First-principles data

Formula; Space group; Case; Theory; Remark; Result; experiment
MgAl2O4 (magnesium aluminum oxide); P3m1; -; r²SCAN; -; formation energy -3.2 eV/atom; MgAl2O4 (spinel, Fd-3m): formation enthalpy -2300.3 kJ/mol (298 K, internally consistent dataset, optimised value)
Pt (111)/LiNbO3 (11−20); -; -; r2SCAN+rVV10; this method failed a lab check: a work of adhesion's change between two substrates; "work of separation 1.23 J/m²; work of adhesion (at most twice the metal's surface energy) 1.23 J/m²; contact angle 114 degrees"; -
beta-berlinite (aluminium phosphate); -; -; r²SCAN; has imaginary modes; "electronic permittivity 2.20; refractive index 1.48; birefringence 0.006; reflectance below the gap 0.038; electronic polarisability 5.81 Å³ per formula unit; highest polar longitudinal frequency 1272 cm-1"; "AlPO4 (P3221): electronic permittivity 2.32 (in the basal plane, optical value quoted from Weber's handbook); AlPO4 (berlinite, P3121): refractive index 1.524 (at 589 nm)"
MgZn2(AsO4)2; P2_1/c; -; r²SCAN; -; "highest phonon frequency 931 cm-1; highest longitudinal phonon frequency at gamma 931 cm-1; mean phonon frequency 391 cm-1; Debye temperature of the mean phonon frequency 751 K; widest phonon gap 207 cm-1; zero point energy 72.8 meV/atom"; -
In3Al3P5As; P1; neutral vacant P site (site 2 of 5), 24-atom cell, chemical potentials of the pure elements; SevenNet-l3i5+D3(BJ) (machine-learned potential); -; formation energy 3.0 eV; -
C16H32CoN2O16P4; P-1; -; r2SCAN+rVV10; -; "nearest neighbours (H–O) 0.97 Å; nearest neighbours (N–H) 1.03 Å; nearest neighbours (H–C) 1.08 Å; nearest neighbours (C–C) 1.39 Å; nearest neighbours (P–O) 1.50 Å; nearest neighbours (Co–O) 2.06 Å"; -
TlAuI6; P-1; -; r2SCAN+rVV10; -; "hole mass (at 9° from [1−1−1]) 0.60 m_e; hole mass (at 22° from [110]) 1.2 m_e; hole mass (at 22° from [1−11]) 3.3 m_e"; -
Cu3MgV4O14; P1; -; r2SCAN+U; -; "Curie temperature 8.5 K; mean field temperature 19 K; Curie Weiss temperature -17 K; magnon bandwidth 13 meV; spin wave stiffness 44 meV Å²; exchange stiffness 0.06 pJ/m"; -
Sc4BiSb2Se; P2/m; -; r²SCAN; -; "states at the Fermi level per eV per atom of its element (Sc 3d) 0.50; states at the Fermi level per eV per atom of its element (Bi 6s) 0.002; states at the Fermi level per eV per atom of its element (Bi 6p) 0.074; states at the Fermi level per eV per atom of its element (Sb 5s) 0.002; states at the Fermi level per eV per atom of its element (Sb 5p) 0.064; states at the Fermi level per eV per atom of its element (Se 4p) 0.043"; -
YNiSn; Pnma; -; r²SCAN; -; resistivity times mean free path along worst axis 25.4 ×10⁻¹⁶ Ω m²; -
BaTa2O6 (barium metatantalate); C2/m; substitutional Mo on the Ta site, substitution level 1/12; GGA-PBEsol; -; substitution energy 3.8 eV; -
TiMnCu4Zn2; P4/mmm; -; r²SCAN; -; volume 13 Å³/atom; -
AgGaP2S6; C2; negative charge carriers (e⁻); r2SCAN with spin–orbit coupling; -; "Seebeck coefficient at 600 K (doping 1e+18 per cm³) -485 μV/K; Seebeck coefficient at 600 K (doping 1e+19 per cm³) -292 μV/K; Seebeck coefficient at 600 K (doping 1e+20 per cm³) -139 μV/K; Seebeck coefficient at 600 K (doping 1e+21 per cm³) -82 μV/K"; -
La2PdZn3Ge4; P-4m2; -; r²SCAN; -; "states at the Fermi level per eV per atom of its element (La 5d) 0.43; states at the Fermi level per eV per atom of its element (La 4f) 0.097; states at the Fermi level per eV per atom of its element (Pd 4d) 0.25; states at the Fermi level per eV per atom of its element (Zn 3d) 0.014; states at the Fermi level per eV per atom of its element (Ge 4s) 0.044; states at the Fermi level per eV per atom of its element (Ge 4p) 0.32"; -
Bi4Se3 (0001) [R-3m]/MgO (100) [Fm-3m] interface; -; -; r2SCAN+rVV10; -; "shortest distance across 3.42 Å; interface dipole 0.48 eV"; -
CdBeS2; Pmc21; at 600 K; r²SCAN; -; "lattice thermal conductivity 4.8 W/(m K); isotopically pure lattice thermal conductivity 4.8 W/(m K); lattice thermal conductivity in 100 nm grains 2.8 W/(m K); lattice thermal diffusivity 2.3 mm²/s; isochoric heat capacity 2.06 MJ/(m³ K); heat capacity weighted anharmonic linewidth percent of frequency 3.0"; -
6-manganese tetraphosphide; -; -; r²SCAN; -; electron effective mass 2.60 m_e; -
BaFeRuO6; P312; -; r2SCAN+U; -; "quadrupole coupling size (O) 4.61 MHz; highest NQR line (O) 1.32 MHz"; -
Na2S5 (sodium pentasulfide); Pnma; hole carriers; r2SCAN with spin–orbit coupling; -; "highest power factor over relaxation time (300 K) 11 ×10¹⁰ W/(m K² s); highest power factor over relaxation time (600 K) 18 ×10¹⁰ W/(m K² s); highest power factor over relaxation time (900 K) 22 ×10¹⁰ W/(m K² s)"; -
Sr2CrTaO6; I4/m; -; HSE; -; "theoretical least direct gap 4.24 eV; theoretical band gap with spin-orbit coupling 3.93 eV"; -
LiAg4F5; I4; (110) surface; r2SCAN+rVV10; -; surface energy 0.8 J/m2; -
CuSbO3F; P-1; temperature: 300 K; r²SCAN; -; "median speed (heat carriers along the best direction) 2.6 km/s; median lifetime (heat carriers along the best direction) 13 ps"; -
TlTmCdCl6; P-31c; -; r2SCAN+rVV10; -; volume 30 Å³/atom; -
Cs2MgH4; I4/mmm; -; HSE; -; formation energy -0.3 eV/atom; -
Zn5TeSe4; I-4m2; vacant Te site; DD-RSH-CAM; -; "transition level above valence band (+2/0) 1.32 eV; transition level below conduction band (+2/0) 1.29 eV"; -
K2InNpCl6; C2/m; -; HSE; -; theoretical least direct gap 3.71 eV; -
SnO; Cmce; -; r2SCAN+rVV10; -; hole mass (harmonic mean over directions) 0.827 m_e; -
TlLa2ScO6; P2_1/c; -; r²SCAN; -; "energy above hull 26 meV/atom; cohesive energy 6.13 eV/atom; density 7.27 g/cm³; formation energy with spin-orbit coupling -3.016 eV/atom"; -
Rb2TaNiSe4; Fddd; -; r2SCANh; -; formation energy -1.2 eV/atom; -
P3221 SiO2(10-10) on Fdd2 PdF4(100); -; -; r2SCAN+rVV10; -; shortest distance across 1.44 Å; -
KCuUS3; Cmcm; -; r²SCAN; -; "energy above hull 0.0 meV/atom; cohesive energy 4.68 eV/atom; density 5.04 g/cm³; formation energy with spin-orbit coupling -1.506 eV/atom"; -
InPb2Bi; P-6m2; (11-20) facet; r2SCAN+rVV10; -; surface energy 0.4 J/m2; -